DFT results

crystal; symmetry; case; theory; remark; mean atomic volume [A^3/atom]; expt.
SrTe; P63/mmc; at 1.5 GPa; PBEsol; -; 35.3; -
W2Ni3P; P63/mmc; -; r2SCAN; -; 11.8; -
Cu-Zn-In compound Cu8ZnIn2; Immm; -; r2SCAN; -; 13.8; -
Sr-Pt-Au-Ga compound Sr2PtAuGa12; I4/mmm; -; PBEsol; -; 19.4; -
zinc hafnium nitride (ZnHfN2); I-42d; -; PET-OMat-S (machine-learned potential); -; 13.8; -
N5Na3Si3; P-1; -; r2SCAN; -; 11.8; -
Mg5Si3; P4/ncc; -; r2SCAN; -; 19.3; -
Ca2CrAsO6; P21/m; -; r2SCAN+U; -; 10.6; -
ZrMn3Zn9; C2/m; -; r2SCAN; -; 14.9; -
ClCuSe; Cmce; -; r2SCAN+rVV10; -; 23.0; -
Nb2IrPt5; I4/mmm; -1% uniaxial strain along [100]; HSE06; -; 15.3; -
bcc indium; -; -; MACE-MPA-0 (machine-learned potential); -; 27.5; In (I4/mmm): volume = 25.49 Å³/atom (diffraction)
Eu3(BH4)3(BO3); Cmc21; -; r2SCAN; -; 10.8; -
BaEuMgBi2; Cmc21; -; r2SCAN+rVV10; -; 35.7; -
FO4PW; C2/c; -; PBEsol; doubtful: the cells may be in different spin or electronic states, so their differences needn't come from the stated change; 13.3; -
Ti-Co-Ag compound Ti4CoAg3; P4/mmm; -; PET-OMat-S (machine-learned potential); -; 16.2; -
Ga2SeTe2; R3m; -; rev-vdW-DF2; -; 25.6; -
CH3NH3Na2InSi(BF4)2F6; P1; -; r2SCAN; -; 12.8; -
Zr-Pt-Al compound ZrPtAl2; Cmcm; -; r2SCAN; -; 17.1; -
Mg-Pd-Ga compound Mg2Pd2Ga3; C2/m; -; r2SCAN; -; 17.0; -
HfZrVN3; P-6m2; -; PBEsol; -; 10.5; -
InO6SbZr; P6_322; -; r2SCAN+rVV10; -; 12.4; -
ordered Cd0.5Zn0.5S0.25Te0.5Se0.25; Pm; -; PBEsol; -; 27.1; -
strontium tungstate; P2_1/c; -; r2SCAN; -; 15.7; -